First-principles data

[r2SCAN] YMg3Bi3 (space group R3m): V/N = 31.3 Å3/atom
[VASP (PBEsol with hybrid band edges)] Si grown at 1200 °C and doped with B to 10^20.04 cm⁻³: log10 p (cm^-3) = 20.04, acceptor ionization energy = 0.0274 eV, common logarithm of the compensating charge per cubic centimetre = 13.93, supersaturation expressed as a chemical potential difference = 0.0511 eV
[r2SCAN] monoclinic TaSe3 (space group #11): formation energy per atom = -0.70 eV per atom
[r2SCAN] tetragonal PtRb2H4 (space group #136): calculated density = 4.24 g/cm^3, decomposition energy (negative if stable) = -39 meV per atom, atomization energy per atom = 2.84 eV per atom
[PBEsol] hexagonal Pd5Sr (space group #191): V/N = 18.1 Å3/atom; vs measured: volume = 18.37 Å³/atom (diffraction)
[r2SCAN] tetragonal MnZnS2 (space group #115): maximum on-site magnetic moment = 4.11 μ_B, magnetization = 0.00 T, E(lowest non-FM order) − E(FM) = -178 meV per magnetic atom
[HSE06+D3] α-TiNI: calculated minimum direct band gap = 0.48 eV, calculated density = 5.31 g/cm^3, decomposition energy (negative if stable) = 32 meV per atom
[rev-vdW-DF2] CdZnOF2 (space group C2): decomposition energy (negative if stable) = 131 meV per atom